InI (Cmcm) by optB86b-vdW => net magnetization 0.00 μB per atom
ilmenite sodium antimonate, NM calculation by DFT-r2SCAN => computed energy gap 3.61 eV [experimental value: NaSbO3 (ilmenite, R-3): band gap = 3.6 eV]
NbTl3O4 (Imm2, no. 44) by DFT-HSE06 => computed smallest direct band-gap energy E_g,dir 3.68 eV
NiTeO3·H2O (Cmc21, no. 36) by r²SCAN+U => formation energy per atom -1.15 eV per atom
ordered Sn0.25Si0.75 (P3m1, no. 156), biaxially strained by +1% in the (0001) plane by DFT-PBEsol => volume per atom 23.6 Å³ per atom
NiTiGe half-Heusler, 3 GPa by DFT (LDA) => direction-averaged hole mass m_h (harmonic mean) 0.885 m_0
Cs2PbSnI6 (P312) by DFT-HSE06 => computed smallest direct band-gap energy E_g,dir 3.12 eV, theoretical density 4.19 g/cm^3, signed distance to the hull of all other phases (positive above) 45 meV per atom [experimental value: CsPb0.5Sn0.5I3 (alloy, Pnma): band gap = 1.34 eV (film, optical absorption)]
ordered Sc0.5In0.5N (Pmn21, no. 31), uniaxially strained by +2.4% along [001], zero transverse strain by DFT-r2SCAN => computed direct band gap 1.789 eV
RbTaS3 (Cmc21) by DFT-HSE06 => computed smallest direct band-gap energy E_g,dir 0.90 eV
Hf3CN2 (P-3m1, no. 164) by PET-MAD-S 1.6 (machine-learned potential) => lowest Γ-point phonon frequency excluding acoustic modes (imaginary reported as negative) 95.18 cm^-1
CoFe2TcO6 (Pna21) by r²SCAN+U => volume per atom 10.9 Å³ per atom
Na2O (Fm-3m) by DFT-PBEsol => lowest Γ-point phonon frequency excluding acoustic modes (imaginary reported as negative) 239.2 cm^-1, lattice thermal conductivity (κ_xx + κ_yy + κ_zz)/3 at room temperature 7.973 W/(m K), average κ_L at room temperature (isotopically pure) 7.974 W/(m K)
WTaC2 (R3m, no. 160) by DFT-r2SCAN => volume per atom 10.8 Å³ per atom
ordered Cs0.5K2Li0.5Sb (P63/mmc, no. 194) by DFT-r2SCAN => high-frequency dielectric constant ε_∞ (r2SCAN) 5.48
Zr2MgN2Cl4 (P-3m1, no. 164) by r²SCAN+rVV10 => theoretical density 3.68 g/cm^3, signed distance to the hull of all other phases (positive above) 1 meV per atom, cohesive energy E_c 5.38 eV per atom
VNi8 (I4/mmm) by DFT-PBE => theoretical density 8.73 g/cm^3, signed distance to the hull of all other phases (positive above) -12 meV per atom, cohesive energy E_c 4.95 eV per atom, density of states at the Fermi energy 1.32 per eV per atom
Ac3O4N3 (Cmmm, no. 65) by r²SCANh => computed energy gap 4.11 eV
NbSbO4 (Cc, no. 9) by DFT-r2SCAN => theoretical density 5.62 g/cm^3, signed distance to the hull of all other phases (positive above) 5 meV per atom, cohesive energy E_c 5.69 eV per atom [experimental value: NbSbO4 (stibiocolumbite, Pna21): density = 5.68 g/cm³]
ZnHgMg (P63/mmc, no. 194) by DFT-r2SCAN => net magnetization 0.00 μB per atom
Ga2Y (P6/mmm, no. 191) by optB86b-vdW => near-Fermi-level density of states (DOS, window half-width ≈ 0.2 eV) 0.409 states/eV per atom, Fermi-surface average of v_F 6.386 10⁵ m/s
CsNi4S4 (R-3m) by DFT-PBE => theoretical density 4.20 g/cm^3, cohesive energy E_c 4.09 eV per atom, density of states at the Fermi energy 0.66 per eV per atom
GdRbCs2Cl6 (Fm-3m, no. 225) by DFT-r2SCAN => theoretical density 3.16 g/cm^3, signed distance to the hull of all other phases (positive above) 31 meV per atom, cohesive energy E_c 3.83 eV per atom
MoTi (P4/nmm, no. 129) by DFT-r2SCAN => formation energy per atom -0.07 eV per atom
SnH4 (C2/c) by DFT-r2SCAN => theoretical density 2.48 g/cm^3, signed distance to the hull of all other phases (positive above) 254 meV per atom, cohesive energy E_c 2.26 eV per atom
AlGa3P4 (P-43m) by GFN1-xTB (tight binding) => mixing energy relative to AlP and GaP in the F-43m structure -34.49 meV per atom
silver oxide (Ag2O) (I41/amd, no. 141) by DFT-PBE => theoretical density 8.19 g/cm^3, signed distance to the hull of all other phases (positive above) 73 meV per atom, cohesive energy E_c 2.74 eV per atom, density of states at the Fermi energy 0.40 per eV per atom [experimental value: Ag2O (Pn-3m): density = 7143 kg/m³, or 7.143 g/cm³ (290 K), cohesive energy = 2.92 eV per atom (heats of formation)]
cubic boron nitride, (001) biaxial strain, ε_∥ = -4.5%, ε_⊥ = 0 by DFT-PBEsol => strain energy 79.76 meV per atom, mean in-plane normal stress in the tension-positive convention -52.81 GPa
Si2Cl3F (Cm) by r²SCAN+rVV10 with independent particles and HSE06's gap, at 589 nm => double refraction at 589 nm (if that is longer than the direct-gap wavelength) 0.449, real part of the refractive index at 589 nm (provided the direct gap exceeds the photon energy) 1.93
wurtzite zinc sulfide (P63mc, no. 186), biaxially strained by +1.5% in the (0001) plane by DFT-PBEsol => aggregate shear-wave velocity V_S 2.852 km s⁻¹, Debye temperature from elastic constants 352.0 K [experimental value: unstrained ZnS (cubic, F-43m): Debye temperature = 315 K (300 K); unstrained ZnS (sphalerite, F-43m): transverse speed of sound = 2.56 km/s (mean value for mineral)]
thorium disulfide (ThS2) (P-62m, no. 189) by DFT-r2SCAN => computed energy gap 0.84 eV
manganese bismuth (MnBi) (P4/nmm, no. 129) by DFT-r2SCAN => net magnetization 2.00 μB per atom [experimental value: MnBi (P63/mmc): net moment = 2.05 μB/atom (at 5 K, by magnetometry, on a single crystal)]
hexagonal lanthanum oxysulfide, biaxially strained by +0.8% in the (0001) plane by DFT-r2SCAN => computed direct band gap 3.630 eV